First-principles data

When Rb2CuAuBr6 (space group C2/m) is calculated with DD-r2SCANH with spin-orbit coupling, the calculated band gap is 1.33 eV.
We ran HSE06@PBE on a two-dimensional structure of CdTeMoO6 (space group P-421m) (1 ML) and found that its calculated band gap is 4.61 eV. As measured, bulk CdTeMoO6 (tetragonal, P-421m) has a band gap of 3.59 eV.
When B2 NiAl (space group Pm-3m) is calculated with PW91, the calculated band gap is 0.00 eV. Experimentally, NiAl (Pm-3m) has a band gap of 0 eV (CsCl structure, metallic, no gap).
We ran LDA (VWN) on HfCu2In (space group Fm-3m) and found that its calculated band gap is 0.00 eV.
When Pb2Al2O5 (space group C2) is calculated with HSE, the calculated band gap is 3.31 eV.
When Mn2GeTe3 (space group R-3m) is calculated with HSE, the calculated band gap is 0.73 eV.
When K2ZnPF (space group P63/mmc) is calculated with HSE, the calculated band gap is 2.08 eV.
When Pd2S3Cl (space group C2/m) is calculated with rev-vdW-DF2, the calculated band gap is 0.28 eV.
When HfNiSi (space group F-43m) (at 2 GPa) is calculated with GGA-PBEsol, the calculated band gap is 0.72 eV.
We ran revPBE+D3(BJ) on InGaO3 (space group R-3) (+1.2% biaxial strain in the (0001) plane) and found that its calculated band gap is 1.72 eV. Measurements on unstrained InGaO3 (β-Ga2O3 type, C2/m) find a band gap of 3.3 eV (approximate).
We ran HSE on Rb2NaTlF6 (space group Fm-3m) and found that its calculated band gap is 5.69 eV.
When BaMg2Sb2 (space group P-3m1) is calculated with rev-vdW-DF2, the calculated band gap is 0.98 eV.
When Ba2MnSiO6 (space group P21/m) is calculated with r2SCAN+U, the calculated band gap is 2.11 eV.
We ran GGA-PBEsol on rocksalt MgSe and found that its calculated band gap is 1.85 eV. As measured, MgSe (zincblende, F-43m) has a band gap of 4.0 eV.
When SbBN2 (space group P-4m2) (keeping the AlBN2 lattice) is calculated with HSE, the calculated band gap is 0.00 eV.
We ran HSE on rutile TiO2 and found that its calculated band gap is 3.39 eV. In experiments on TiO2 (P42/mnm), the band gap is 3.0 eV (rutile).
When SrCa2Sb2 (space group P-3m1) is calculated with DD-RSH-CAM with spin-orbit coupling, the calculated band gap is 1.93 eV.
We ran HSE on beta-ZrI2 and found that its calculated band gap is 0.67 eV. In the lab, it shows a band gap of 0.1 eV (β (WTe2 type), approximate, electrical).
We ran GGA-PBEsol on antifluorite Na2S (space group Fm-3m) (+3% biaxial strain in the (110) plane, other dimensions held) and found that its calculated band gap is 2.20 eV.
When Na3Sb2Br9 (space group C2) is calculated with HSE, the calculated band gap is 1.78 eV.
We ran GW (G0W0@PBE) on c-BN and found that its calculated band gap is 6.08 eV. Experimentally, BN (F-43m) has a band gap of 6.4 eV (zincblende, 300 K).
When ZrS2 (space group P-3m1) is calculated with HSE06+D3, the calculated band gap is 1.39 eV. Measurements on it find a band gap of 1.68 eV (1T octahedral layered).
When RuWMo2 (space group Fm-3m) (on the lattice of TaWMo2) is calculated with GGA-PBE, the calculated band gap is 0.00 eV.
We ran r²SCAN on delafossite AgInO2 (space group R-3m) and found that its calculated band gap is 0.75 eV. When it is measured, the band gap is 2.0 eV.
When the (11-20) face of Zn4SSe2Te (space group P3m1) (thickness t = 6.0 Å) is calculated with HSE06@PBE, the calculated band gap is 3.07 eV.
We ran GGA-PBEsol on Ho2NiPd2Sb2 (space group P-4m2) (remark: 4f levels left out) and found that its calculated band gap is 0.00 eV.
We ran r2SCANh on alpha-quartz SiO2 and found that its calculated band gap is 7.40 eV. As measured, it has a band gap of 9.0 eV (quartz, approximate).
When RbNbOCl4 (space group C2) is calculated with HSE, the calculated band gap is 3.73 eV.
When the (111) face of SrH2 (space group Fm-3m) (thickness t = 10.2 Å) is calculated with GGA-PBEsol, the calculated band gap is 1.44 eV.
When ceria (CeO2) (space group Fm-3m) (uniaxial strain ε = +1% along [110]) is calculated with HSE, the calculated band gap is 3.41 eV. Measurements on unstrained CeO2 (fluorite, Fm-3m) find a band gap of 3.2 eV (single crystal, UV-visible absorption).
We ran r2SCAN+rVV10 on CdZnCl4 (space group C2/m) and found that its calculated band gap is 4.00 eV.
We ran GW (G0W0@PBE) on Ga3P2As (space group P3m1) (uniaxial strain ε = +2.25% along [0001]) and found that its calculated band gap is 1.73 eV.